{"formula": "Nb3TeBr3Cl4", "sg": "P3m1", "xc": "r2SCAN+rVV10", "average electron effective mass [m_e]": 2.90}
{"formula": "Gd2HfO5", "sg": "Cmcm", "xc": "r²SCAN", "enthalpy of formation [eV/atom]": -3.73}
{"formula": "Sc2ZnN", "sg": "Cmcm", "xc": "r²SCAN", "number of 3d electrons per scandium atom in filled states": 1.8, "occupied Sc 3d band centre relative to E_F [eV]": -2.37, "number of 3d electrons per zinc atom in filled states": 9.9, "occupied Zn 3d band centre relative to E_F [eV]": -7.19, "number of 2p electrons per nitrogen atom in filled states": 4.2, "occupied N 2p band centre relative to E_F [eV]": -4.15}
{"formula": "MnScThO5", "sg": "Pc", "xc": "r2SCAN+U", "D_calc [g/cm3]": 6.94, "decomposition energy ΔE_d (compound minus competing phases) [meV atom⁻¹]": 78}
{"formula": "Ni2Sb2Se5", "sg": "Cmc21", "xc": "r2SCAN+rVV10", "enthalpy of formation [eV/atom]": -0.27}
{"formula": "HgZn5Se2Te4", "sg": "P3m1", "xc": "Stillinger-Weber (force field)", "cell volume per atom [Å3/atom]": 27.3}
{"formula": "L21 Ni2TiGa", "xc": "r²SCAN", "ħω_p [eV]": 4.0, "rms Fermi velocity [×10⁶ m/s]": 0.30, "sum of the spin-up and spin-down DOS at the Fermi energy [per eV per atom]": 0.84, "total e–ph coupling constant": 0.81, "transport EPC parameter": 0.95, "phonon energy at which the cumulative transport electron-phonon coupling reaches half its total [meV]": 11}
{"formula": "Cs2MoF5", "sg": "P4/mmm", "case": "(001) in-plane biaxial strain of +1.5%", "xc": "r2SCAN+D3(BJ)-ATM", "remark": "not the ground state", "maximum site-projected spin moment [Bohr magnetons]": 1.948, "E_strain [meV atom⁻¹]": 1.168, "average in-plane stress (tensile positive) [GPa]": 0.535}
{"formula": "CaHfTi2O7", "sg": "P-1", "case": "niobium substituting for titanium (Nb(Ti)), on the 2i (0.13, 0.88, 0.25) site", "xc": "r2SCAN with HSE06 band edges", "full width at half maximum of the emission band at 300 K for hole capture at charge 0 [eV]": 0.60}
{"formula": "Ti3AlC2", "sg": "P63/mmc", "xc": "r2SCAN+rVV10", "P-wave velocity [km s⁻¹]": 9.16, "speed of sound (shear) [km s⁻¹]": 5.73, "θ_D [K]": 807, "expt.": "longitudinal speed of sound = 8.88 km/s (polycrystal, ultrasonic pulse-echo), transverse speed of sound = 5440 m/s, or 5.44 km/s (312 MAX phase), Debye temperature = 758 K (312 MAX phase, from elastic constants)"}
{"formula": "LuCo2Ge2", "sg": "I4/mmm", "case": "-3% strain applied along the [001] axis", "xc": "HSE06", "cell volume per atom [Å3/atom]": 14.8}
{"formula": "Sr3NiGe2O8", "sg": "P-3m1", "xc": "r2SCAN+U", "cell volume per atom [Å3/atom]": 13.5}
{"formula": "amorphous AlCaBON (27.4 at.% Al, 8 at.% Ca, 6.7 at.% B, 54.9 at.% O and 2.9 at.% N)", "xc": "r2SCAN+rVV10", "remark": "a learned potential made the glass", "average Al Born effective charge Z* [e]": 2.65, "average B Born effective charge Z* [e]": 2.07, "average Ca Born effective charge Z* [e]": 2.38, "average N Born effective charge Z* [e]": -2.07, "average O Born effective charge Z* [e]": -1.81}
{"formula": "Mn6CoRh", "sg": "P4/mmm", "xc": "r²SCAN", "plasma energy [eV]": 3.08, "rms band velocity at the Fermi level [×10⁵ m/s]": 3.21, "bulk resistivity × electron mean free path [×10⁻¹⁶ Ω m²]": 18.2, "lowest Drude plasma frequency [eV]": 3.00, "maximum Drude plasma frequency [eV]": 3.23, "ρ × λ (best axis) [×10⁻¹⁶ Ω m²]": 17.8}
{"formula": "Sr4Sn3VO12", "sg": "Fmmm", "xc": "r2SCAN+U", "energy above hull (E_hull) [meV atom⁻¹]": 54, "D_calc [g/cm3]": 6.10, "formation energy per atom including spin-orbit coupling [eV/atom]": -2.616}
{"formula": "La4Sb2AsP", "sg": "P2/m", "xc": "r2SCAN+rVV10", "reflectivity at 450 nm [%]": 38, "reflectivity at 550 nm [%]": 31, "reflectivity at 633 nm [%]": 33, "reflectivity at 650 nm [%]": 33}
{"formula": "KCN", "sg": "R3m", "xc": "an optimally tuned hybrid", "calculated E_g [eV]": 9.50}
{"formula": "IrAsSe", "sg": "P213", "xc": "r²SCAN", "shear modulus [GPa]": 111, "Young's modulus (Y) [GPa]": 272, "Poisson ratio (ν)": 0.23, "D_calc [g/cm3]": 10.8, "K [GPa]": 168, "A_U": 0.24, "expt.": "IrAsSe (pyrite-type derivative): density = 10.97 g/cm³ (298 K, X-ray density)"}
{"formula": "Bi2Ta3S6", "sg": "P63/mcm", "xc": "r²SCAN", "√⟨u²⟩ per Cartesian component for Bi at 298 K [Å]": 0.112, "√⟨u²⟩ per Cartesian component for Ta at 298 K [Å]": 0.068, "√⟨u²⟩ per Cartesian component for S at 298 K [Å]": 0.076}
{"formula": "PbLa3VO8", "sg": "Cmcm", "xc": "r²SCAN", "effective mass of electrons along the crystallographic c axis [m_e]": 1.8, "m_e* along a [m_e]": 4.5, "electron m* (∥ b) [m_e]": 30}
{"formula": "Ca3As2", "sg": "P63/mmc", "xc": "PET-OMat-S+D3(BJ) (machine-learned potential)", "enthalpy of formation [eV/atom]": -1.02}
{"formula": "YScPt4Al2", "sg": "P-6m2", "case": "neutral Al-on-Y antisite, 32-atom cell, from the pure elements", "xc": "SG4", "remark": "doubtful: it includes the strain energy of another functional's geometry", "E_form [eV]": 1.78}
{"formula": "Sr2Co2O5(110) slab", "sg": "Cc", "case": "terminated by a half layer of Co, with SrO, O and O beneath", "xc": "r²SCAN", "average surface energy [J m-2]": 0.91, "mean tensile surface stress τ (in-plane average) [N/m]": 0.0}
{"formula": "Cs2RuIr3SiAs3", "sg": "P1", "xc": "r²SCAN", "net magnetization [μ_B/atom]": 0.00}
{"formula": "ScNi2P2", "sg": "I4/mmm", "xc": "PBEsol", "cell volume per atom [Å3/atom]": 12.7}
{"formula": "KZnBr3·2H2O", "sg": "P21/c", "xc": "r²SCAN", "vibrational frequency with the highest IR intensity [cm⁻¹]": 3101, "integrated intensity of the strongest infrared absorption band [km/mol]": 1141, "total infrared absorption intensity [km/mol]": 5875, "highest polar longitudinal optical phonon frequency [cm⁻¹]": 3746}
{"formula": "Hg2RhV2S6", "sg": "C2/m", "xc": "r2SCAN+rVV10", "saturation magnetisation μ_0M_s [T]": 0.081, "spin polarisation P(E_F) [%]": 86}
{"formula": "Fm-3m AgBr(100) on I-42d AgAlS2(101)", "xc": "r2SCAN+rVV10", "work of separation per unit area [J m-2]": 0.63, "closest atomic contact across the interface [Å]": 2.41, "interfacial dipole shift [eV]": -1.03}
{"formula": "tetragonal Zr3GeO8(001)/orthorhombic Si2N2O(110)", "xc": "r2SCAN+rVV10 with HSE06 band edges", "ΔE_v (film relative to the substrate) [eV]": -1.35, "ΔE_c (film relative to the substrate) [eV]": -2.28}
{"formula": "SiF4", "sg": "I-43m", "xc": "PBEsol+D3", "lowest zone-center optical phonon frequency (negative if imaginary) [cm⁻¹]": 124.5}
{"formula": "NbSnSb", "sg": "Fddd", "xc": "r²SCAN", "V_zz(Sb) [×10²¹ V/m²]": -15.2, "asymmetry parameter of the electric field gradient at Sb": 0.71, "absolute value of eQV_zz/h at the antimony nucleus [MHz]": 200, "highest nuclear quadrupole resonance frequency of antimony [MHz]": 55.4}
{"formula": "RhTeS2", "sg": "R-3m", "case": "(11-20) surface, 3.5 Å film", "xc": "r2SCAN+D3(BJ)-ATM+SOC", "remark": "doubtful", "DOS near E_F (about ±0.2 eV) [states/eV per atom]": 0.512}